DFT-LDA gives rock-salt SrSe a length of lattice vector a of 6.123 Å. Measurements on SrSe (Fm-3m) find a = 6.246 Å (rock salt).
r2SCAN+rVV10 gives monoclinic AgCuSnTe3 (#11) an average volume of silver atoms by Bader partitioning of 20.1 Å^3, an average volume of copper atoms by Bader partitioning of 14.1 Å^3, an average volume of tin atoms by Bader partitioning of 23.2 Å^3 and an average volume of tellurium atoms by Bader partitioning of 33.0 Å^3.
r2SCAN+D3(BJ) predicts that tetragonal In3Sb2As (#139) has a density of states N(E) averaged over approximately EF ± 0.2 eV of 0.543 states/eV per atom.
r²SCAN gives cubic V3Zn (#223) a ΔHf of -0.02 eV/atom.
r²SCAN predicts that monoclinic Sr2HfZrSb4 (#10) has an atomic volume of 30.3 Å^3/atom.
r²SCAN predicts that hexagonal Ba2Si (#189) has an average QTAIM charge of Ba of 1.07 e and an average QTAIM charge of Si of -2.14 e.
r2SCAN with HSE06 band edges gives the N_F defect in orthorhombic Sr2BN2F (#62) (defect formation energy minimized over growth conditions) (remark: further charges may be stable) a formation energy E_f of the defect with charge -2 for a Fermi level at the top of the valence band of 7.16 eV.
r2SCAN+rVV10 predicts that C15H9ClO2 (P-1) has a calculated Eg^dir of 2.63 eV.
SevenNet-0 (machine-learned potential) predicts that the S_O defect (site 5 of 5) in triclinic NaTePO5 (#2) (on 1 of 20 sublattice sites) has a substitution energy of 3.19 eV.
r²SCAN predicts that the (012) surface of orthorhombic Zr6ON2 (#58) has a surface energy γ of 2.18 J m⁻².
r2SCAN+U gives Rb2U3MoO12 (C2/m) a magnetic moment per atom of 0.11 μ_B/atom.
rigid-ion Morse (force field) gives pseudobrookite Sc2TiO5 a frequency of the lowest Γ-point optical mode (negative values denote imaginary frequencies) of 105.8 cm⁻¹.
PBE0 predicts that Al_Si-B_Si in tetragonal HfSiO4 (#141) (remark: the host may rearrange around Al_Si–B_Si(+1); Al_Si–B_Si can rearrange into a lower defect) has a transition level ε(+/0) measured from the VBM of 0.84 eV.
r²SCAN predicts that orthorhombic MgPt2Al5 (#71) has a free-carrier plasma frequency of 5.34 eV, an RMS Fermi velocity of 7.61 ×10⁵ m/s, an interconnect figure of merit ρλ of 14.0 ×10⁻¹⁶ Ω m², a minimum plasma frequency of 4.72 eV, an ωp,max of 6.33 eV and a ρ × λ (best axis) of 10.3 ×10⁻¹⁶ Ω m².
r²SCAN predicts that tetragonal YScIn2 (#123) has a real part ε1 of the complex permittivity for 633 nm light of 5.0 and an imaginary permittivity ε″ at 633 nm of 18.
r2SCAN with spin–orbit coupling gives holes in monoclinic Ag2Ga2SeS3 (#5) a maximum S²σ/τ at 300 K of 16 ×10¹⁰ W/(m K² s), a maximum S²σ/τ at 600 K of 34 ×10¹⁰ W/(m K² s) and a maximum S²σ/τ at 900 K of 42 ×10¹⁰ W/(m K² s).
GGA-PBEsol gives trigonal Rb2Zn2PAs (#156) an atomic volume of 29.1 Å^3/atom.
r2SCAN+rVV10 gives triclinic C15H15NO8 (#2) an average QTAIM charge of C of 0.40 e, an average QTAIM charge of H of 0.12 e, an average QTAIM charge of O of -1.01 e and an average QTAIM charge of N of 0.35 e.
r²SCAN gives Rh(SO4)F (P-1) a Froehlich coupling parameter of the electron polaron of 2.03, an electron polaron stabilization energy of 177 meV, a polaron mass for electrons of 5.2 m₀ and a mean polar LO phonon energy of 85 meV.
r2SCAN with spin–orbit coupling gives orthorhombic WO2F2 (#63) an electronic band gap at the r2SCAN+SOC level of 3.03 eV.
r²SCAN predicts that tetragonal Ni3RhPt2 (#123) has a number of electrons in occupied 3d states per Ni atom of 8.7, an occupied Ni 3d band centre relative to EF of -2.16 eV, a number of electrons in occupied 4d states per Rh atom of 8.3, an occupied Rh 4d band centre relative to EF of -2.90 eV, a number of electrons in occupied 5d states per Pt atom of 9.0 and an occupied Pt 5d band centre relative to EF of -3.73 eV.
r²SCAN predicts that tetragonal SrZnSn3 (#107) has a density of states at the Fermi energy including spin-orbit interaction of 0.34 per eV per atom.
r²SCAN gives fcc Fe (#225) an atomic volume of 12.1 Å^3/atom. Measurements on it find a volume of 11.89 Å³/atom (diffraction).
r2SCAN+rVV10 predicts that the (021) surface of ZrSe5 (Cmcm) (ending in Se over Se, Zr and Se and, on the other side, ending in Se over Se, Se, Zr, Se and Se) has an average surface formation energy of 0.34 J m⁻² and an azimuthally averaged mean surface stress (tensile > 0) of 0.3 N/m.
MACE-MPA-0 (machine-learned potential) predicts that trigonal Nb3WCN3 (#156) has a frequency of the lowest Γ-point optical mode (negative values denote imaginary frequencies) of 82.43 cm⁻¹.
r2SCAN+rVV10 predicts that trigonal LiSrBiCl6 (#163) has a shortest Li–Cl bond length of 2.66 Å, a shortest Bi–Cl bond length of 2.72 Å and a shortest Sr–Cl bond length of 2.88 Å.
r²SCAN gives cubic YOF (#216) a constant-volume specific heat capacity at 298 K of 0.498 kJ/(kg K).
r²SCAN gives NbMnRu2 (P4/mmm) a bulk elastic modulus of 228 GPa.
r²SCAN predicts that NaAgV2O4F4 (P2/c) has an EFG tensor eigenvalue Vzz for V of -1.89 ×10²¹ V/m², a η of the EFG at V of 0.78, a V quadrupolar coupling constant CQ (absolute value) of 2.38 MHz and a V NQR frequency ν_NQR (highest line) of 0.476 MHz.
r2SCAN+rVV10 predicts that monoclinic CsGaPo2 (#15) has a ρ_calc of 6.15 g/cc and an atomization energy per atom of 2.86 eV/atom.
r2SCAN+rVV10 with HSE06 band edges predicts that MoTe2(0001) [P63/mmc] with a LaP(100) [Fm-3m] overlayer has a valence band offset of the film with respect to the substrate of 0.807 eV and a conduction band offset of the film with respect to the substrate of -0.327 eV.
DD-RSH-CAM gives rhombohedral CdGaAsS (#160) a calculated lowest direct bandgap of 1.541 eV.